First-principles data

## tetragonal YAgTe2 (P-421m), yttrium-on-silver antisite (Y_Ag)
r2SCAN+rVV10 with HSE06 band edges results
unpaired electrons (charge +2): 0.00
unpaired electrons (charge +1): 1
unpaired electrons (charge 0): 0.00

## InGaZnO glass (atomic ratio In:Ga:Zn:O = 14.3:14.3:14.3:57.1), substitutional tellurium on the gallium site (Te_Ga), mean over sites
HSE06 hybrid DFT results
remark: this method failed its lab check; a learned potential made the glass
transition level above valence band (+3/+2): 1.92 eV
transition level below conduction band (+3/+2): 0.77 eV
transition level above valence band (+2/+1): 1.04 eV
transition level below conduction band (+2/+1): 1.65 eV
transition level above valence band (+3/+1): 1.48 eV
transition level below conduction band (+3/+1): 1.21 eV

## orthorhombic Lu3RuO7 (Amm2)
r2SCAN meta-GGA results
formation energy: -3.0 eV per atom

## tetragonal GdNiSi (I41md)
SevenNet-0 (machine-learned potential) results
elastic constant C44: 29.77 GPa
Poisson's ratio (Hill average): 0.375
longitudinal speed of sound in a polycrystal: 4.268 km/s
transverse speed of sound in a polycrystal: 1.910 km/s
elastic Debye temperature: 242.7 K

## monoclinic ScSe2 (C2/m)
HSE06 + SOC results
undoped carriers of each sign (900 K): 1.9e+15 per cm³

## tetragonal ZnBeGe2N4 (I-4)
r2SCAN meta-GGA results
electrons per atom (filled shells, Zn 3d): 9.9
band centre from the valence band top (filled shells, Zn 3d): -5.17 eV
electrons per atom (filled shells, Ge 4s): 0.9
band centre from the valence band top (filled shells, Ge 4s): -9.68 eV
electrons per atom (filled shells, Ge 4p): 1.2
band centre from the valence band top (filled shells, Ge 4p): -4.33 eV

## orthorhombic ZrC2N4 (Aea2)
r2SCAN+rVV10 results
density: 4.32 g/cm³
energy above competing phases: 47 meV/atom
cohesive energy: 6.43 eV/atom

## hexagonal ZrPdAl (P-62m)
r2SCAN meta-GGA results
states at the Fermi level per eV per atom of its element (Zr 4d): 0.52
states at the Fermi level per eV per atom of its element (Pd 4d): 0.12
states at the Fermi level per eV per atom of its element (Al 3p): 0.13

## tetragonal Ca2MnPt4Si3 (P-4m2)
r2SCAN meta-GGA results
plasma frequency: 3.32 eV
rms Fermi velocity: 4.33 ×10⁵ m/s
resistivity times mean free path: 20.0 ×10⁻¹⁶ Ω m²
lowest plasma frequency: 1.44 eV
highest plasma frequency: 3.94 eV
resistivity times mean free path along best axis: 14.4 ×10⁻¹⁶ Ω m²

## tetragonal MgPt3Zn2 (P4/mmm)
r2SCAN meta-GGA results
unscreened plasma energy of free electrons: 6.90 eV
least unscreened plasma energy over polarisations: 6.70 eV
lowest plasmon: 14.92 eV
plasmonic quality −ε1/ε2 at 633 nm: 0.44
sunlight absorbed by an opaque piece: 34 %
daylight through a 10 nm film: 29 %

## trigonal NdCu2BS4(10-10) surface (P3121)
r2SCAN meta-GGA results
surface energy: 0.6 J/m²

## orthorhombic lithium aluminum diselenide (Pna21)
HSE06 hybrid DFT results
calculated band gap: 4.2 eV
experimental value: band gap 3.6 eV (powder, optical band gap)

## tetragonal boron monophosphide (P42/mnm)
HSE06 hybrid DFT results
calculated least direct gap: 2.04 eV
experimental value: BP (F-43m): smallest direct gap 4.25 eV (film, photo- and electroreflectance)

## LaSiOx glass (La:Si = 61:39)
r2SCAN+rVV10 results
remark: a learned potential made the glass
harmonic heat capacity (500 K): 0.477 J/(g K)
harmonic heat capacity (600 K): 0.495 J/(g K)

## trigonal VMo2 (P-3m1)
AM05 results
density of states within about 0.2 eV of the Fermi level: 0.571 states/eV per atom
mean Fermi velocity: 6.199 10⁵ m/s

## monoclinic AgHfO(PO4) (C2/c), at 300 K
r2SCAN meta-GGA results
lattice thermal conductivity (a): 1.4 W/(m K)
lattice thermal conductivity (c): 2.0 W/(m K)

## monoclinic C12H12NO2P (P21)
HSE06 hybrid DFT results
calculated least direct gap: 4.94 eV
calculated band gap with spin-orbit coupling: 4.92 eV

## Na2SnSi2O7 (P-1)
HSE06 hybrid DFT results
calculated least direct gap: 5.63 eV
calculated band gap with spin-orbit coupling: 5.63 eV
calculated least direct gap with spin-orbit coupling: 5.63 eV

## monoclinic Ag2PdSn (P21/m), +3% shear strain between [010] and [100]
PET-OMAD-S (machine-learned potential) results
energy relative to the unstrained cell: 0.519 meV/atom
shear stress: 0.317 GPa

## orthorhombic FeNi2Zn (Pmmm)
r2SCAN meta-GGA results
unscreened plasma energy of free electrons: 6.62 eV
least unscreened plasma energy over polarisations: 5.88 eV
lowest plasmon: 11.74 eV
plasmonic quality −ε1/ε2 at 633 nm: 0.24
sunlight absorbed by an opaque piece: 34 %
daylight through a 10 nm film: 22 %

## Fe10O11 (P-1)
r2SCAN+U shifted to the HSE06 gap results
calculated onset above band gap: 0.02 eV
onset of direct absorption at 10 per μm: 2.11 eV
direct absorption at 589 nm: 8.9 per μm
efficiency of an ideal solar cell 0.5 μm thick by direct absorption: 25.6 %

## tetragonal BiCu2AlSe4 (I-42m)
r2SCAN + SOC results
remark: The undoped crystal's own electrons and holes change the coefficient by 10 μV/K or more up to 10¹⁹ per cm³ at 300 K, up to 10²⁰ at 600 K and up to 10²⁰ at 900 K, and the second set's often at heavier doping and lower temperature too. Those values hang on the gap, and on giving electrons and holes the same relaxation time. r2SCAN usually makes a gap too narrow. HSE06 gives these bands a gap of 0.38 eV
undoped conductivity over relaxation time (300 K): 0.26 ×10¹⁸ per Ω m s
undoped conductivity over relaxation time (600 K): 2.2 ×10¹⁸ per Ω m s
undoped conductivity over relaxation time (900 K): 5.3 ×10¹⁸ per Ω m s

## rhombohedral YV6S8 (R-3), double counting: fixed, bands: r2scan, kelvin: 600
r2SCAN+DMFT at 600 K with a fixed double counting results
magnetic ions' share of the states at the poorer edge of the gap by DMFT, taken as 0 if there is no gap or a wide band sets it: 0.00 %

## Ba9La2S12 (C2/m), (13-3) surface, ending in 2 S over Ba9La2S8
r2SCAN+rVV10 results
filled surface states above valence top: 0.29 eV
tensile surface stress averaged over directions: 0.7 N/m